Simulation summary

Compound; Symmetry; System; experiment; Functional; Remark; Result
BaCrS2; P4/nmm; -; -; DFT (r2SCAN); -; formation energy -1.7 eV per atom
Sc8AgTe3; Pm; -; -; DFT (r2SCAN); -; formation energy -0.7 eV per atom
AgHgCl; Pmn21; -; -; hybrid DFT (HSE06); -; calculated E_gap 0.3 eV
FeCoSn2; P2/m; (001) surface plane, top layer a half-occupied layer of CoSn, then Sn and 2 Fe and, on the other side, top layer a half-occupied layer of CoSn, then Sn and FeCo; -; DFT (r2SCAN); -; "mean surface excess energy per unit area 1.11 J m-2; isotropic part of the mean tensile surface stress 1.1 N/m"
AlB2 (aluminium diboride); P6/mmm; neutral point defect V(Al), Al-rich; -; DFT (r2SCAN); -; formation energy of the unrelaxed defect -0.41 eV
SrAg11Zn; C2/m; -; -; DFT (r2SCAN); -; "interband ε_2 at 0.5 eV 92; interband ε_2 at 0.75 eV 59; interband ε_2 at 1 eV 44; interband ε_2 at 1.25 eV 22; interband ε_2 at 1.5 eV 13; interband ε_2 at 2 eV 6.1"
Cd2HgZnSe4; P-4m2; -; -; DFT (r2SCAN); -; "lowest q = 0 optical phonon frequency ν_opt (minus sign if imaginary) 19.60 cm-1; average lattice thermal conductivity at room temperature 1.291 W/(m K); lattice thermal conductivity perpendicular to the c axis at room temperature 1.490 W/(m K); c-axis phonon thermal conductivity κ_ph at room temperature 0.894 W/(m K); average κ_L at room temperature (isotopically pure) 1.306 W/(m K)"
Fm-3m SrTe(100) on P-3m1 SrMg2N2(0001); -; -; -; r2SCAN+rVV10; -; "interfacial work of separation 0.49 J m-2; closest atomic contact across the interface 2.69 Å; interface dipole 0.20 eV"
CaPd2Sb; Pnma; -; -; DFT (r2SCAN); -; DOS within ~0.4 eV of E_F 0.307 states/eV per atom
Ge3TeSe2; P3m1; -; -; r2SCAN+rVV10 and r2SCAN; -; "strongest infrared line wavenumber 99 cm-1; integrated intensity of the strongest infrared absorption band 3670 km/mol; ΣI_IR 4364 km/mol; highest LO frequency of the IR-active modes 204 cm-1"
Ca3MgSe4; Pm-3m; -; -; hybrid DFT (HSE06); doubtful: it includes the strain energy of another functional's geometry; energy relative to the composition-weighted average of MgSe and CaSe in their Fm-3m forms 47.91 meV atom⁻¹
CaLaSn6; P4/mmm; -; -; DFT (r2SCAN); -; "width of the hyperbolic region 0.00 eV; interband ε_2 averaged over 800–2500 nm 66"
Y2MnAlC; P4/mmm; -; -; DFT (r2SCAN); -; "distance between the nearest manganese and carbon atoms 1.98 Å; distance between the nearest yttrium and carbon atoms 2.47 Å; distance between the nearest yttrium and aluminum atoms 3.17 Å"
AgGaS2 (AGS); P3m1; -; AgGaS2 (I-42d): volume 21.15 Å³/atom (diffraction); DFT-PBEsol; -; cell volume per atom 18 Å³/atom
NaSCN·2H2O; C2/c; -; -; r2SCAN+rVV10; -; "C11 58.5 GPa; C12 16.5 GPa; C13 8.7 GPa; C22 36.8 GPa; C23 11.5 GPa; C33 25.7 GPa"
Eu2Ta2O7; Cmcm; -; -; DFT (r2SCAN); -; "L* (CIELAB colour) 41; colour parameter a* 0.00; CIELAB b* 0.00; CIELAB chroma 0.00"
tetragonal AlInAs2(001) [zincblende (100)] deposited on tetragonal SmSF(001); -; -; -; r2SCAN+rVV10; -; "interfacial work of separation 0.327 J m-2; closest atomic contact across the interface 2.80 Å; interface dipole 0.0678 eV"
C3H5N9; P-1; -; volume 9.92 Å³/atom (150 K, diffraction); HSE06+D3; -; cell volume per atom 10 Å³/atom
spinel magnesium gallium oxide; Fd-3m; -; -; DFT (r2SCAN); -; "average QTAIM atomic volume of Mg 5.2 Å3; average QTAIM atomic volume of Ga 6.9 Å3; average QTAIM atomic volume of O 13.3 Å3"
Y3AlO; Cmcm; -; -; DFT (r2SCAN); -; "C11 142 GPa; C12 47.6 GPa; C13 46.6 GPa; C22 132 GPa; C23 55.6 GPa; C33 154 GPa"
CsNaTiO3; Cmcm; point defect Al(Ti), in the growth that favours it most; -; r2SCAN with HSE06 band edges; -; "formation energy in the +1 charge state with the Fermi level at the valence band maximum 0.97 eV; formation energy in the 0 charge state with the Fermi level at the valence band maximum 1.73 eV; formation energy in the -1 charge state with the Fermi level at the valence band maximum 3.38 eV"
cubic TaIr3(110)/tetragonal AlGaAs2(100) [zincblende (110)]; -; -; -; r2SCAN+rVV10 with HSE06 band edges; this method failed a lab check: a barrier's change between two metals on one substrate; "Schottky barrier Φ_n 0.934 eV; Schottky barrier Φ_p 0.816 eV"
Ag2GeS3; Cmc21; point defect Bi(Ge), 1 in 6; -; WC; doubtful: it includes the strain energy of another functional's geometry; substitutional energy 1.0 eV
Rb6Ti2O7; P21/c; -; -; DFT (r2SCAN); -; "distance between the nearest titanium and oxygen atoms 1.80 Å; distance between the nearest rubidium and oxygen atoms 2.80 Å"
monoclinic HfO2; P21/c; Lu on Hf's site next to N on O's site; -; DFT (r2SCAN); -; "lowest calculated energy vs. the NN pair (charge -2, separation 4.6 Å) -0.20 eV; lowest calculated energy vs. the NN pair (charge -2, separation 4.92 Å) -0.24 eV"
rhombohedral PdCoO2(01-12)/orthorhombic Li2PdO2(001); -; -; -; r2SCAN+rVV10 with HSE06 band edges; this method failed a lab check: a barrier's change between two metals on one substrate; "Schottky barrier Φ_n 1.50 eV; Schottky barrier Φ_p 1.74 eV"
La2Pt3AgSn4; P-4m2; -; -; DFT (r2SCAN); -; "average net Bader charge per La atom 1.62 e; average net Bader charge per Pt atom -1.42 e; average net Bader charge per Ag atom -0.42 e; average net Bader charge per Sn atom 0.36 e"
Sr2Au3Sn4Ge; P-4m2; -; -; DFT (r2SCAN); -; density of states at the Fermi level with spin-orbit coupling 0.30 per eV per atom
Ba2HfO2S2; I4/mmm; -; -; DFT (r2SCAN); -; "main component V_zz of the EFG tensor at S 2.88 ×10²¹ V/m²; asymmetry parameter η of the S EFG tensor 0.00; size of the S NMR quadrupolar coupling C_Q 4.83 MHz; highest S NQR frequency 2.42 MHz"
GdRh2; Fd-3m; -; formation enthalpy -196.2 kJ/mol (powder, direct synthesis calorimetry); vdW-DF-cx; -; formation energy -0.7 eV per atom
Pb2ZrTiO6 (lead zirconate titanate 50/50); R3m; -; -; DFT (r2SCAN); -; "energy above the convex hull 31 meV atom⁻¹; energy of cohesion 5.92 eV per atom; ρ 7.97 g/cm^3; heat of formation with spin-orbit effects included -2.550 eV per atom"
ordered Ti2Ga0.5Al0.5; C2/m; -; -; DFT (r2SCAN); metallic, and in good metals electrons carry most of the heat; "Pugh's ratio B/G 1.82; compressional wave velocity 6.60 km s⁻¹; transverse sound velocity 3.72 km s⁻¹; mean sound velocity v_m 4.13 km s⁻¹; Debye temperature 486 K; minimum lattice contribution to the thermal conductivity 1.2 W/(m K)"